GeSiW (space group I4mm) by DFT (PBE) -> density of states within about 0.2 eV of the Fermi level 0.148 states/eV per atom
2H-Si, +1.5% (10-10) biaxial strain by DFT (PBEsol) (remark: doubtful: the gap is so narrow that the bands may be crossed or inverted) -> calculated smallest direct gap 0.894 eV; vs lab value: unstrained Si (Fd-3m): smallest direct gap 3.4 eV (298 K, at Γ)
elpasolite Cl6Cs2NaSc by r2SCAN+rVV10 -> highest vibration at Γ, without the longitudinal shift 304 cm⁻¹, strongest Raman line between 120 and 400 cm⁻¹ 147 cm⁻¹, scattering efficiency of the strongest Raman line between 120 and 400 cm⁻¹ 115.0 10⁻⁹ per cm and steradian, scattering efficiency of all the Raman lines between 120 and 400 cm⁻¹, longitudinal ones aside 171.6 10⁻⁹ per cm and steradian, share of the strongest Raman line between 120 and 400 cm⁻¹ in the spectrum's area 61 %; vs lab value: highest zone-centre phonon 294 cm⁻¹ (Raman spectroscopy)
Br2PbSn (space group R-3m) by HSE06 with spin-orbit coupling -> band gap by HSE06 with spin-orbit coupling 0.36 eV, topological band gap by HSE06 0.36 eV